Computed values

With DFT-r2SCAN, we obtain for tetragonal La$_2$RhZn$_3$Ga$_4$ in P-4m2, tetragonal an unscreened Drude plasma frequency ħω_p of 4.24 eV, a lowest unscreened intraband plasma energy over electric-field directions of 3.83 eV, a lowest plasmon energy of 13.36 eV, a LSPR quality factor −ε′/ε″ (λ = 633 nm) of 0.37, a solar absorptance of an opaque sample of 38 % and a visible light transmission (VLT) through a 10 nm film of 24 %.
Calculations on monoclinic Tl$_3$Pr$_2$TmTe$_6$ in C2/m, monoclinic with r2SCAN+rVV10 shifted to the HSE06 gap yield a b-axis refractive index at 589 nm of 3.60, a n(589 nm) at 28° from c of 3.60 and a refractive index n at 46° from [100] (λ = 589 nm) of 3.62.
Calculations on the (0001) facet of rhombohedral MgIn$_2$N$_2$ in R-3m, rhombohedral (outermost layer In, subsurface N) with DFT-r2SCAN yield a work function φ of 4.62 eV.
Calculations on tetragonal BaAgAu$_2$In in I-4m2, tetragonal with DFT-r2SCAN (remark: metallic, and in good metals electrons carry most of the heat) yield a bulk-to-shear modulus ratio of 3.82, a longitudinal elastic wave velocity (v$_l$) of 2.93 km/s, a transverse speed of sound of 1.29 km/s, a mean sound velocity v$_m$ of 1.46 km/s, a Θ$_D$ of 148 K and a minimal lattice thermal conductivity (k$_{min}$) of 0.36 W m-1 K-1.
With DFT-r2SCAN, we obtain for HgCd5O6 in C2/m a perceptual lightness L* of 55, an a* (CIELAB colour) of 0.00, a CIELAB yellow-blue coordinate b* of 0.00 and a CIELAB chroma of 0.00.
Calculations on Ca3Ga2Ge2 in C2/m with DFT-r2SCAN yield an Im ε$_{inter}$ at ħω = 3 eV of 13 and an Im ε$_{inter}$ at ħω = 5 eV of 6.9.
When CuTaO3 (R-3c) is measured, the band gap is 2.23 eV (powder, diffuse reflectance). Calculations on rhombohedral CuTaO$_3$ in R-3c, rhombohedral with r2SCAN+U yield a calculated E$_g$ (direct) of 1.64 eV.
Calculations on monoclinic C$_5$H$_5$Br$_5$ in P2$_1$/c, monoclinic with r2SCAN+rVV10 shifted to the HSE06 gap yield a direct-transition absorption onset at α = 1 × 10⁴ cm⁻¹ of 4.95 eV, a calculated absorption threshold measured from the band-gap energy of 0.10 eV, a direct-transition absorption onset at α = 10 × 10⁴ cm⁻¹ of 5.23 eV, a direct absorption coefficient at 589 nm of 0.00 per μm and an ideal solar cell efficiency for a 0.5 μm thick absorber with direct absorption only of 0.0 %.
Calculations on BaZrSe3 in Pnma with DFT-r2SCAN yield an E$_f$ of -1.93 eV/atom.
With DFT-r2SCAN, we obtain for Zr2TiPdN in P4/mmm an average net Bader charge per Zr atom of 1.52 e, an average net Bader charge per Ti atom of 1.20 e, an average net Bader charge per Pd atom of -2.16 e and an average net Bader charge per N atom of -2.07 e.
With DFT-r2SCAN, we obtain for ZrTi2Ni3Si3 in P3m1 (remark: without LO-TO splitting) an ω$_{max}$(Γ) of 359 1/cm.
Calculations on HfNi2Ga5 in I4/mmm with DFT-r2SCAN yield an ε$_1$ at 633 nm of 0.60 and an imaginary permittivity ε″ at 633 nm of 27.